Calculated properties

crystal; space group; system; method; volume per atom [Å^3/atom]; experiment
Ba₄Hg₃In; I4/mmm, No. 139; -; r2SCAN; 36.9; -
YHfCo₄; F4̄3m, No. 216; -; r2SCAN; 14.4; -
CrTe₂; Cmce, No. 64; -; r2SCAN+rVV10; 26.6; -
Ni₅Pd₂; Ibam, No. 72; -; r2SCAN; 12.2; -
WCo₂B; Cmcm, No. 63; -; r2SCAN; 10.1; -
C₁₃H₆CrO₅; P1̄, No. 2; -; r2SCAN+rVV10; 10.7; -
ScTi3V4W4B8C4; Amm2; -; r2SCAN; 10.2; -
c-BP; -; -; LDA; 11.5; volume = 11.77 Å³/atom (diffraction)
Ba2HfO4; I4/mmm; -; LDA; 16.1; -
LuScS2O6ClF; Pm; -; PBEsol; 16.2; -
TiF₄; P6₃/m, No. 176; -; r2SCAN+U+rVV10; 14.5; -
Pt₂NiSn; P4/mmm, No. 123; -; r2SCAN; 15.2; -
HfTiGe₂O₈; I4̄, No. 82; (001)-plane biaxial strain: +1.6%; PET-MAD-S 1.6 (machine-learned potential); 10.1; -
MoTi₂SiC₄; P3m1, No. 156; -; PET-OMat-S (machine-learned potential); 12.5; -
Sr₂AuN; Cmcm, No. 63; -; r2SCAN; 23.5; volume = 23.61 Å³/atom (diffraction)
Co₅Ga₆; Immm, No. 71; -; PBEsol; 12.2; -